Computed values

[r2SCAN+U] triclinic Ba2 Co1 O3 (P-1): mass density = 6.06 g/cc
[DFT-r2SCAN] rhombohedral nickel monotelluride (R-3m): room-temperature resistivity = 23.6 μΩ·cm
[HSEsol] SrCaTe2 (P4/mmm): calculated electronic band gap = 2.24 eV
[DFT-r2SCAN] Sr2HfReO6 (P-62c): cell volume per atom = 13.3 Å3/atom
[DFT (LDA)] monoclinic Cu7 In1 O4 (C2/m), -1% uniaxial strain along [001]: average electron effective mass = 0.23 m_0
[DFT-PBE] double perovskite Cs2LiGdBr6: cell volume per atom = 35.7 Å3/atom
[r2SCAN+rVV10] orthorhombic lead bromoiodide (Pnma): lowest optical phonon frequency at Γ = 24 cm-1, maximum zone-center phonon frequency with LO-TO splitting = 145 cm-1
[DFT-PBE] trigonal caesium tellurate (P-3m1): mass density = 4.17 g/cc, formation energy ΔE_cp relative to the most competing phases = 6 meV/atom, E_coh per atom = 3.72 eV/atom
[MS2] cubic aluminium arsenide, -2% biaxial strain in the (111) plane: cell volume per atom = 22.3 Å3/atom; vs observed: unstrained AlAs (F-43m): volume = 22.67 Å³/atom (diffraction)
[r2SCAN+rVV10] orthorhombic Au1 Cs2 K1 O1 (Cmcm): heat of formation = -0.83 eV/atom
[DFT-r2SCAN] ThBe2Ge2 (P4/nmm): incompressibility = 107 GPa
[DFT-r2SCAN] rhombohedral Li3 Mg1 Pd2 Si2 (R3m): photon-energy span of the optically clear window above the lowest-lying plasmon mode = 0.00 eV, hyperbolic window width ΔE = 0.00 eV, chroma C* = 75, L* = 88, red–green coordinate a* = -5, b* value = 74